Simulation summary

CuScTe₂ in C2/m, No. 12; HSE06+D3; calculated least direct gap: 0.78 eV; density: 6.37 g/cm³
BaHg₂ZnS₄ in I222, No. 23; HSE06; calculated least direct gap: 2.34 eV
Ge₃O₄F₄ in Cm, No. 8; r2SCAN+rVV10; calculated least direct gap: 3.24 eV
YIO₄ in Cmcm, No. 63; HSE06; calculated least direct gap: 4.93 eV; calculated band gap with spin-orbit coupling: 4.76 eV
BaAg₂PbSe₄ in I222, No. 23; HSE06; calculated least direct gap: 0.17 eV
CsRbH2 in P4/mmm; HSE06; calculated least direct gap: 3.05 eV
Pd3Si4Br22 in P-1; HSE06; calculated least direct gap: 2.44 eV
Ra₂AcNbO₆ in I4/m, No. 87; HSE06; calculated least direct gap: 4.64 eV; density: 8.39 g/cm³; energy above competing phases: 16 meV/atom
Cs₂HgGeTe₄ in I4̄2m, No. 121; HSEsol; calculated least direct gap: 1.65 eV; density: 5.83 g/cm³
Ga₁₂P₁₀Se₂S in P2₁, No. 4; HSE06; calculated least direct gap: 2.46 eV; density: 4.19 g/cm³
LiScS₂ in R3̄m, No. 166; r2SCAN+rVV10; calculated least direct gap: 2.78 eV
PdIn₂I₈ in C2/m, No. 12; HSE06; calculated least direct gap: 2.04 eV
AgNbF₆ in P4₂/mcm, No. 132; HSE06; calculated least direct gap: 4.74 eV
Ba₂PdO₂Cl₂ in I4/mmm, No. 139; HSE06; calculated least direct gap: 1.56 eV; density: 5.54 g/cm³
AlV₂BO₈ in I4̄, No. 82; HSE06; calculated least direct gap: 4.81 eV
KMn2NS in I4mm; HSE06; calculated least direct gap: 2.14 eV
AgSbS₂ in Fdd2, No. 43; HSE06; calculated least direct gap: 1.13 eV [experimental value: AgSbS2 (miargyrite, monoclinic, Cc): band gap = 1.72 eV (powder, diffuse reflectance spectroscopy)]
Li₃TaS₄ in P4̄3m, No. 215; r2SCAN; calculated least direct gap: 3.82 eV
MnH₂BO₃(OH) in P2₁, No. 4; PBE; calculated least direct gap: 2.63 eV
PrOS in Cmce, No. 64; HSE06 (remark: 4f levels left out); calculated least direct gap: 3.04 eV
MnF₃ in P6/m, No. 175; r2SCAN+U; calculated least direct gap: 1.85 eV
Li₆Zn₃P₄S₁₆ in P1, No. 1; HSE06; calculated least direct gap: 3.75 eV
RaBa3O4 in Pm-3m; HSE06; calculated least direct gap: 3.12 eV
BeBrCl in Cmmm; HSE06; calculated least direct gap: 6.78 eV
RbKAg₂Te₂ in P4mm, No. 99; HSEsol; calculated least direct gap: 1.52 eV; density: 5.35 g/cm³; energy above competing phases: 28 meV/atom
Cs₂SrF₄ in I4/mmm, No. 139; r2SCAN0; calculated least direct gap: 8.93 eV; density: 4.30 g/cm³; energy above competing phases: 21 meV/atom
Pb₂(BO₃)F in R3, No. 146; r2SCAN; calculated least direct gap: 3.56 eV
Cr₃Si₁₁O₁₆Se₉ in C2/m, No. 12; r2SCAN+rVV10; calculated least direct gap: 1.70 eV
CaBiO2Cl in P21/m; HSE06; calculated least direct gap: 4.94 eV
SbTeI in Pnma, No. 62; optB86b-vdW; calculated least direct gap: 0.96 eV
NaAgCdSe₂ in P3m1, No. 156; HSE06; calculated least direct gap: 0.74 eV
Tl2LaBr5 in Pbam; PBE; calculated least direct gap: 2.78 eV